Formula & Space group & System & Method & Remark & Volume per atom [A^3/atom] & experiment \\
\hline
Au1 S2 Sb1 & #2 & - & r2SCAN+rVV10 & - & 25.5 & - \\
Ir1 Ni1 Rh1 Zr1 & #47 & - & mBEEF & - & 14.3 & - \\
Cu4 In1 Sn3 Sr2 & #115 & - & DFT (r2SCAN) & - & 22.0 & - \\
MnCoN2 & P-4m2 & 4 + 4 superlattice & DFT (r2SCAN) & - & 9.4 & - \\
Ba2 Bi3 Pd5 & #72 & - & r2SCAN+rVV10 & - & 24.7 & - \\
Mn1 Pd4 Sc5 & #123 & opposite spins on successive (001) layers & DFT-PBEsol & - & 17.0 & - \\
Mo2 Nb1 V1 & #216 & - & DFT (LDA) & - & 14.9 & - \\
Lu1 O1 P1 Zn1 & #166 & [11̄00] axis strained uniaxially by -1.6% & DFT-PBEsol & - & 15.3 & - \\
Co1 Si1 Ta1 & #111 & - & DFT (r2SCAN) & - & 15.0 & - \\
BaLa4Te5 & C2/m & - & r2SCAN+rVV10 & - & 35.2 & - \\
Bi2 O8 Sr1 Zr1 & #12 & - & DFT-PBEsol & doubtful: it relaxed to a cell whose proportions differ from the given one's by over 8% & 14.4 & - \\
Br3 Cs3 I4 Sn2 & #44 & - & r2SCAN+rVV10 & - & 45.1 & - \\
C1 Ge7 & #215 & - & DFT (r2SCAN) & - & 19.8 & - \\
Al1 Ga6 Mg1 & #123 & pressurized to 7.5 GPa & PET-OMat-S (machine-learned potential) & - & 16.5 & - \\
ZnSnP₀.₇₅Sb₁.₂₅ & #122 & configurationally random alloy & r2SCAN+rVV10 & - & 27.5 & - \\
ilmenite-type lithium tantalate & - & - & DFT (r2SCAN) & - & 11.2 & LiTaO3 (R3c): volume = 10.57 Å³/atom (293 K, diffraction) \\